First-principles data

CuMnO2 (C2/m) by rev-vdW-DF2 -> spin moment at the Mn site 3.09 μB; vs experiment: ordered moment = 3.03 μB (for Mn, 4 K, neutron powder diffraction)
spinel MnFe2O4 (Fd-3m) by r²SCAN+U -> spin moment at the Mn site 3.93 μB, spin moment at the Fe site 3.99 μB; vs experiment: ordered moment = 4.6 μB (spinel, for Mn, 4.2 K, tetrahedral A-site average, about 81% Mn, rest Fe, neutron diffraction), ordered moment = 3.78 μB (spinel, for Fe, 300 K, octahedral B-site average, about 90% Fe, rest Mn, neutron diffraction)
Heusler Ru2MnGa (Fm-3m, #225) by SCAN -> spin moment at the Mn site 2.86 μB